formula	space group	system	theory	remark	result	experimental value
TiSnS2Se2	Cm	sheet, 1 layer	r2SCAN+D3(BJ)	-	cleaving energy 0.3 J/m^2	-
K4HI3	Pm-3m	-	PET-OMAD-S (machine-learned potential)	-	atomic volume 40 Å³/atom	-
Ba2O4Th	Pbam, #55	-	r2SCAN+rVV10	-	mass density 7.10 g/cm^3; E_hull (compound itself excluded from the hull) -14 meV atom⁻¹; E_coh 6.62 eV atom⁻¹	-
SiP2	Pnma	-	r2SCAN+rVV10	-	mass density 3.04 g/cm^3; E_hull (compound itself excluded from the hull) 113 meV atom⁻¹; E_coh 4.03 eV atom⁻¹; DOS at the Fermi level 0.19 per eV per atom	-
BrO2SbSr	Cmcm, #63	-	DFT-HSE06	without LO-TO splitting	highest-frequency Γ mode without LO–TO splitting 601 cm-1	-
MgZnO2	R3m	+1.5% biaxial strain in the (0001) plane	rigid-ion Morse (force field)	-	E(ε) − E(0) 3.823 meV atom⁻¹; average in-plane stress (tensile positive) 3.390 GPa	-
Cu2LiPd	P4/mmm, #123	-	DFT-r2SCAN	-	ρ_ph(300 K) along the best-conducting direction (r2SCAN) 3.41 μΩ·cm; ratio of the largest to the smallest principal resistivity calculated with r2SCAN 1.13; resistivity due to phonon scattering at 77 K, calculated with Ziman's formula 0.53 μΩ·cm; temperature coefficient of the phonon-limited resistivity at 300 K in r2SCAN 0.372 % per K; τ_Drude (300 K, r2SCAN) 27.4 fs; Drude plasma frequency calculated with r2SCAN 7.10 eV	-
hcp yttrium	-	+2.4% biaxial strain in the (0001) plane, other dimensions held	DFT-PBEsol	-	lowest ω_opt(Γ) (< 0 if imaginary) 92.33 cm-1	-
CuPdPt	P2/m, #10	(013) surface	DFT-r2SCAN	-	surface energy σ 1.7 J/m^2	-
antifluorite Mg2Sn	Fm-3m	-1% biaxial strain in the (001) plane	PET-OMat-S (machine-learned potential)	-	atomic volume 26 Å³/atom	unstrained Mg2Sn (Fm-3m): volume = 25.80 Å³/atom (diffraction)
SnPtSSe3	Pm	sheet, 2 layers	PET-OMat-S+D3(BJ) (machine-learned potential)	-	cleaving energy 0.5 J/m^2	-
MoO4Sn	P213, #198	wavelength: 800	at 800 nm, r2SCAN carried to HSE06's gap by Miller's rule	-	maximum phase-matched d_eff at 800 nm 0.00 pm/V; phase-matched figure of merit d_eff²/n³ at 800 nm 0.00 pm²/V²; NLO coefficient d (powder average, λ = 800 nm) 0.49 pm/V; largest second-harmonic d coefficient for all-parallel polarisations at a fundamental wavelength of 800 nm 0.67 pm/V	-
hexagonal lanthanum oxysulfide	P-3m1, #164	-	LAK	-	hole effective mass (harmonic mean over directions) 1.725 m0	-
body-centered cubic tungsten	-	-2% biaxial strain in the (001) plane	DFT-PBEsol	-	electrical resistivity at 300 K 5 μΩ·cm	unstrained W (Im-3m): resistivity = 5.3 μΩ cm
LiO4PV	P4122, #91	-	DFT-r2SCAN	-	calculated energy band gap 2.8 eV	-
AlCrMgO4 spinel	Imma, #74	double counting: following, kelvin: 600	PBEsol+DMFT at 600 K, paramagnetic	-	largest persistent on-site moment along one axis in the paramagnetic DMFT solution 2.9 μ_B; largest DMFT instantaneous local moment m_inst along the spin quantisation axis 3.07 μ_B	-
CrSe3Si	R-3, #148	-	r2SCAN+rVV10	-	formation energy from the elements -0.7 eV atom⁻¹	-
lutetium oxyhydride (LuHO)	P4/nmm, #129	-	DFT-r2SCAN	-	formation energy from the elements -2.5 eV atom⁻¹	-
elpasolite Cs2KScCl6	Fm-3m	-	r2SCAN+rVV10	-	centre of gravity of the occupied Cs p-orbital PDOS -6.00 eV	-
Li3IrH	P-6m2	-	DFT-r2SCAN	-	mass density 6.30 g/cm^3; E_hull (compound itself excluded from the hull) 203 meV atom⁻¹; E_coh 2.98 eV atom⁻¹; DOS at the Fermi level 0.19 per eV per atom	-
hcp ruthenium metal	-	at 3 GPa	DFT-PBEsol	without LO-TO splitting	highest-frequency Γ mode without LO–TO splitting 274 cm-1	-
HfNaS2	R-3m, #166	-	DFT-r2SCAN	-	mass density 5.69 g/cm^3; E_hull (compound itself excluded from the hull) 37 meV atom⁻¹; DOS at the Fermi level 0.32 per eV per atom	-
AlB2-type titanium diboride	P6/mmm, #191	-1% biaxial strain in the (0001) plane	DFT-r2SCAN	without LO-TO splitting	highest-frequency Γ mode without LO–TO splitting 934 cm-1	-
Ac2CoMoO6	P-1, #2	-	r2SCAN+U	-	highest magnetic moment on any atom 2.61 μ_B; saturation magnetisation μ_0M_s 0.00 T; energy of the lowest non-ferromagnetic order relative to the ferromagnetic state -11 meV per magnetic atom	-
beta-magnesium silicide	-	-2.25% biaxial strain in the (001) plane, other dimensions held	DFT-PBEsol	-	lowest ω_opt(Γ) (< 0 if imaginary) 263.2 cm-1	-
Be3Ca3O12W2	Ia-3d, #230	-	a learned potential, on a structure that the potential relaxed and DFT didn't	-	volume after relaxation with a machine-learning interatomic potential instead of DFT 10.40 Å³/atom; formation energy from a machine-learning potential on its own relaxed structure without DFT relaxation -2.935 eV atom⁻¹; energy relative to competing phases from a machine-learning potential, on a geometry optimized with the potential but not with DFT 56 meV atom⁻¹	-
CaLiO4V	Cmcm, #63	-	DFT-r2SCAN	-	mass density 3.02 g/cm^3; E_hull (compound itself excluded from the hull) 2 meV atom⁻¹; E_coh 5.69 eV atom⁻¹	-
NaCl-type sodium bromide	-	+1% uniaxial strain along [001]	r2SCAN+D3(BJ)	-	atomic volume 26 Å³/atom	unstrained NaBr (Fm-3m): volume = 26.65 Å³/atom (305 K, diffraction)
metaarsenous acid (HAsO2)	Pca21, #29	-	DFT-HSE06	-	calculated minimum vertical gap between the valence and conduction bands 5.04 eV	-
F2Rb	I4/mmm, #139	-	r2SCAN+rVV10	-	calculated minimum vertical gap between the valence and conduction bands 2.43 eV	-
HNSi2Sr6	R3, #146	-	DFT-r2SCAN	-	mass density 3.21 g/cm^3; E_hull (compound itself excluded from the hull) 248 meV atom⁻¹; E_coh 3.08 eV atom⁻¹; DOS at the Fermi level 0.27 per eV per atom	-
NaSrP	P-62m	-	DFT-HSE06	-	calculated minimum vertical gap between the valence and conduction bands 2.00 eV	-